Computed values

Sn₄Pb (No. 87) by PET-OMat-S (machine-learned potential) => average volume per atom 28.9 Å³ per atom
scandium disilicide (No. 63) by DFT-r2SCAN => average volume per atom 16.8 Å³ per atom [lab value: ScSi2 (P6/mmm): volume 15.02 Å³/atom (diffraction)]
In₇Zn₂ (No. 162) by DFT-HSE06 => average volume per atom 24.4 Å³ per atom
BaB₂HfO₆ (No. 148) by DFT-HSE06 => average volume per atom 13.0 Å³ per atom [lab value: BaB2HfO6 (R3c): volume 13.00 Å³/atom (295 K, diffraction)]
Sr8PtN4 (R-3m) by r2SCAN+rVV10 => average volume per atom 27.4 Å³ per atom
hafnium silicate (No. 65), under biaxial strain of +1.2% in the (010) plane by DFT-PBEsol => average volume per atom 10.4 Å³ per atom [lab value: unstrained HfSiO4 (I41/amd): volume 10.73 Å³/atom (diffraction)]
LaOsH₆ (No. 166) by DFT (LDA) (remark: doubtful) => average volume per atom 8.6 Å³ per atom
W₂CuSn (No. 143) by DFT-r2SCAN => average volume per atom 19.1 Å³ per atom
B2 RhZr by HSE12s => average volume per atom 17.4 Å³ per atom [lab value: volume 17.24 Å³/atom (diffraction)]
BiMoO₄ (No. 30) by r2SCAN+U => average volume per atom 13.1 Å³ per atom
NiₓZn₁₋ₓWO₄ (x = 0.25) (No. 13), substitutionally disordered alloy by r2SCAN+U => average volume per atom 10.9 Å³ per atom
NiRuIr (No. 44) by DFT-r2SCAN => average volume per atom 12.8 Å³ per atom
CsNa2Au3Sb2 (R-3m) by r2SCAN+rVV10 => average volume per atom 27.8 Å³ per atom
CaYB₄ (No. 191) by rev-vdW-DF2 => average volume per atom 12.1 Å³ per atom
ScInS2 (R-3m) by DFT-PBEsol => average volume per atom 21.6 Å³ per atom
Sc₂Mo₃Si₄ (No. 62) by DFT-r2SCAN => average volume per atom 15.5 Å³ per atom
Rb₃Cu₂HgF₉ (No. 164) by DFT-r2SCAN => average volume per atom 15.0 Å³ per atom
Hf₂ZrIrAu₂Al₃ (No. 38) by DFT-r2SCAN => average volume per atom 17.9 Å³ per atom
Bi₂FeO₆ (No. 15) by DFT-r2SCAN => average volume per atom 13.6 Å³ per atom
MgYNO (No. 123) by r2SCAN+rVV10 => average volume per atom 12.6 Å³ per atom
arsenopyrite-type iridium pernitride by DFT-r2SCAN => average volume per atom 9.2 Å³ per atom
PdGeSb2S6 (C2) by r2SCAN+rVV10 => average volume per atom 27.5 Å³ per atom
ZrNi₄Sb (No. 216), under biaxial strain of +1.2% in the (001) plane by PET-OMat-S (machine-learned potential) => average volume per atom 14.0 Å³ per atom
FeAsSe (No. 4) by DFT-r2SCAN => average volume per atom 15.8 Å³ per atom